First-principles data

Compound & Method & Average linear CTE at room temperature [×10⁻⁶ K⁻¹] & Grüneisen constant γ at room temperature & Isobaric heat capacity at room temperature [J/(mol K)] & S_298.15 [J/(mol K)] & observed \\
\hline
germanium (Ge) & DFT (LDA) & 5.608 & 0.703 & 23.14 & 31.99 & linear thermal expansion coefficient = 6.1 10⁻⁶/K (cubic), Grüneisen parameter = 0.785 (295 K, from compiled thermal expansion), heat capacity = 23.347 J/(mol K) (diamond structure, 298.15 K), standard entropy = 31.19 J/(mol K) (298 K) \\
rutile germanium dioxide (GeO2) & DFT-PBEsol & 5.588 & 1.217 & 52.38 & 42.42 & linear thermal expansion coefficient = 4.51 10⁻⁶/K (tetragonal, 300 K, directional average), Grüneisen parameter = 1.166 (rutile, 293 K, thermal, from Hill average bulk modulus, ultrasonic pulse), heat capacity = 50.166 J/(mol K) (tetragonal, 298 K), standard entropy = 39.69 J/(mol K) (298.15 K, evaluated compilation) \\